Calculated properties

magnesium-doped CuAlO2 containing 50 mol% CuGaO2, with a dopant concentration of 10^20.14 cm⁻³, after growth in 10^−2 bar of hydrogen at 950 °C, copper share 1 and anion share 0.8 followed by annealing at 600 °C was studied in our DFT code (r²SCAN) (remark: hydrogen from H2 or its compound with the anion, whichever gives it the lower chemical potential), where its log₁₀(p/cm⁻³) equals 19.41 and its compensating charge density (log10 of the value in cm⁻³) equals 14.07.
cubic Rb2S (+1.5% [001] uniaxial strain) was studied in r²SCAN, where its calculated smallest direct gap equals 2.703 eV.
Within VASP (PBEsol with hybrid band edges), MoS2 with 20% WS2, doped with 10^20.05 cm⁻³ Ti, grown at 1100 °C with anion share 0.5 is found to have an acceptor level EA of 0.365 eV, a log10 of the solubility limit in cm⁻³ of 18.83 and a supersaturation Δμ of 0.586 eV.
Within r²SCAN, SiO2 [R32] is found to have a calculated electronic band gap of 6.54 eV. In the lab, SiO2 (phase not stated) shows a band gap of 9.0 eV (indirect).
VCo5Pt2 [Amm2] (double counting: fixed, kelvin: 600) was studied in PBEsol+DMFT at 600 K with a fixed double counting, where its smaller of the magnetic-ion shares of the valence and conduction band edge states in DMFT, taken as 0 when no gap exists or a wide band sets it equals 0.0 %.
LiOsO3 [Pnma] was studied in r²SCAN, where its maximum local moment m_max equals 1.04 Bohr magnetons, its μ_0M_s equals 0.00 T and its energy change from FM to the most stable non-FM ordering equals -202 meV per magnetic atom.
MgZnSe2 [P63mc] was studied in GGA-PBEsol, where its bulk modulus B0 equals 55 GPa.
Within HSE, the (11-20) face of InGaPAs [R3m] (thickness t = 4.1 Å) is found to have a CBM depth below vacuum of 3.30 eV.
Within PET-OMAD-S (machine-learned potential), Re [Fm-3m] is found to have an average volume per atom of 14.6 Å^3/atom. Measurements on Re (P63/mmc) find a volume of 14.71 Å³/atom (diffraction).
Within r²SCAN, SnF2 [Pna21] is found to have an average volume per atom of 18.0 Å^3/atom. Measurements on SnF2 (P212121) find a volume of 18.11 Å³/atom (diffraction).
BaCuSn [P63/mmc] was studied in GGA-PBE, where its net spin moment equals 0.00 μ_B/atom.
Within HSE, LiNH2 [I-4] is found to have a calculated Eg^dir of 5.25 eV.
α-SnSe was studied in optB86b-vdW, where its exfoliation energy per unit area equals 35.1 meV/Å^2.
ε-ZrH2 [I4/mmm] (at a pressure of 4 GPa) was studied in r²SCAN, where its product of resistivity and electron mean free path in the ab plane equals 19.78 10⁻¹⁶ Ω m² and its ρ0 × λ (∥ c) equals 18.22 10⁻¹⁶ Ω m².
Within GGA-PBEsol, Tl [P63/mmc] (at a pressure of 2 GPa) is found to have a Debye temperature from elastic wave velocities of 86.77 K. In experiments on Tl (P63/mmc) at ambient pressure, the Debye temperature is 78.5 K (calorimetric, low-temperature limit).
Within r²SCAN+U, BiNiO3 [R3c] is found to have a ρ of 8.56 g/cm^3 and an E_hull (compound itself excluded from the hull) of 65 meV/atom.